Experimental results

| formula | unit cell volume, experimental |
|---|---|
| Bi12SiO20 (I23, 66 atoms per cell, single crystal) | 1031 Å³, or 15.62 Å³ per atom |
| LaHg3 (Ni3Sn type, hexagonal, P63/mmc, Z = 2) | 200 Å³, or 25.00 Å³ per atom |
| YbGa3Cu (C2/m, Z = 4, 296 K, diffraction) | 378.3 Å³, or 18.91 Å³ per atom |
| Tm2S3 (R-3c, hexagonal axes, Z = 6, diffraction) | 723.4 Å³, or 24.11 Å³ per atom |
| H4PbC5N2O5 (P21/c, 68 atoms per cell, 295 K, diffraction) | 753.2 Å³, or 11.08 Å³ per atom |
| BaHBr (PbFCl type, P4/nmm, 6 atoms per cell) | 154.5 Å³, or 25.75 Å³ per atom |
| K4PbO3 (Pbca, 64 atoms per cell, diffraction) | 1396 Å³, or 21.81 Å³ per atom |
| K2PtCl6 (Fm-3m, 36 atoms per cell, 20 K, diffraction) | 900.2 Å³, or 25.00 Å³ per atom |
| Cu6GeWS8 (P63mc, 32 atoms per cell, diffraction) | 607.4 Å³, or 18.98 Å³ per atom |
| YAuIn (Fe2P type, P-62m, Z = 3) | 200.2 Å³, or 22.25 Å³ per atom |
| ZnMn3C (cubic antiperovskite, Pm-3m, Z = 1) | 60.46 Å³, or 12.09 Å³ per atom |
| Zr3Al2 (Zr3Al2 type, P42/mnm, 20 atoms per cell) | 407.4 Å³, or 20.37 Å³ per atom |